Computed values

We ran HSE06 on YAB (Al3B4O12Y) [R32] (P = 12 GPa) and found that its computed energy band gap is 7.53 eV. Experimentally, Al3B4O12Y (R32) at ambient pressure has an optical gap of 7.5 eV (ultraviolet transmission cutoff).
When the 155Gd Mössbauer spectrum of AgGdSeSrTe2 [Cmcm] is calculated with r2SCAN+rVV10, the Gd isomer shift relative to the SmPd3 source is 0.57 mm/s, the signed quadrupole coupling constant (QCC) of Gd is -1.38 mm/s, the EFG Vzz (Gd) is -3.14 ×10²¹ V/m² and the EFG asymmetry parameter η at the Gd site is 0.87.
When amorphous aluminum silicon tantalum oxynitride (Si/(Al+Si+Ta) = 0.4, Ta/(Al+Si+Ta) = 0.18, N/(N+O) = 0.21) is calculated with r2SCAN (remark: a learned potential made the glass), the formation energy per atom is -2.532 eV/atom.
When F6GaMn [R-3] is calculated with r2SCAN, the lowest zone-center optical phonon frequency (negative if imaginary) is -1400 cm⁻¹.
We ran r2SCAN on As3H2LiO9 [P21/c] and found that its conduction-band effective mass is 0.60 mₑ.
When Fm-3m ZrB12(110) on Fm-3m MgO(100) is calculated with r2SCAN+rVV10, the minimum interfacial distance is 1.52 Å and the interface dipole barrier is 3.37 eV.
When NScZr4 (110) [C2/c] is calculated with r2SCAN, the surface energy γ is 1.78 J/m².
We ran r2SCAN on BiHf2InPt2 [I-42d] and found that its mean onsite force constant of the hafnium atoms is 173 N/m, its mean onsite force constant of the platinum atoms is 186 N/m, its mean onsite force constant of the indium atoms is 150 N/m and its mean onsite force constant of the bismuth atoms is 174 N/m.
We ran r2SCAN on FeGeMn [P-3m1] (at a temperature of 300 K) (remark: metallic, and in good metals electrons carry most of the heat; the lattice part leaves out scattering by electrons, so may be too high) and found that its lattice contribution to the thermal conductivity parallel to a is 4.2 W/mK, its phonon thermal conductivity along b is 4.2 W/mK and its lattice thermal conductivity κl in the c direction is 2.7 W/mK.
When F6NbSn [C2/m] is calculated with r2SCAN, the Nb atomic magnetic moment μ(Nb) is 0.49 μB.
We ran r2SCAN on GaLa2Si2 [Immm] and found that its Ga 4p orbital occupancy per atom is 2.1, its barycentre of the filled part of the Ga 4p band referenced to the Fermi energy is -2.49 eV, its Si 3p orbital occupancy per atom is 2.8 and its barycentre of the filled part of the Si 3p band referenced to the Fermi energy is -2.50 eV.
We ran r2SCAN on BaCaO2 [Pnma] and found that its phonon cutoff frequency is 507 cm⁻¹, its ωLO,max at Γ is 507 cm⁻¹, its mean vibrational frequency is 236 cm⁻¹, its Debye temperature from the first moment of the phonon density of states is 453 K, its max. phononic bandgap width is 0 cm⁻¹ and its vibrational energy at 0 K is 43.9 meV per atom.
When CaCoO4Sr [P-1] is calculated with r2SCAN+U, the EFG Vzz (Sr) is -6.65 ×10²¹ V/m², the EFG asymmetry parameter η at the Sr site is 0.73, the modulus of the strontium nuclear quadrupole coupling e²Qq/h is 49.1 MHz, the position of the highest-frequency peak in the strontium NQR spectrum is 7.82 MHz, the EFG Vzz (Ca) is -2.94 ×10²¹ V/m² and the EFG asymmetry parameter η at the Ca site is 0.56.
We ran r2SCAN+rVV10 on Br12CoSc7 [R-3] and found that its mean Bader basin volume V_Bader of Co is 27.8 Å^3, its mean Bader basin volume V_Bader of Sc is 11.6 Å^3 and its mean Bader basin volume V_Bader of Br is 34.5 Å^3.
We ran r2SCAN on the (10-1) surface of Ni2GeSi [P21/m] (ending in Ge over Si) and found that its vacuum work function is 4.99 eV.
We ran r2SCAN on CrFe4Pt [F-43m] and found that its absolute local spin moment on Cr including SOC is 3.43 μB, its absolute local spin moment on Fe including SOC is 2.74 μB, its absolute local spin moment on Pt including SOC is 0.33 μB and its spin contribution to the total magnetic moment with SOC is 7.40 μB per formula unit.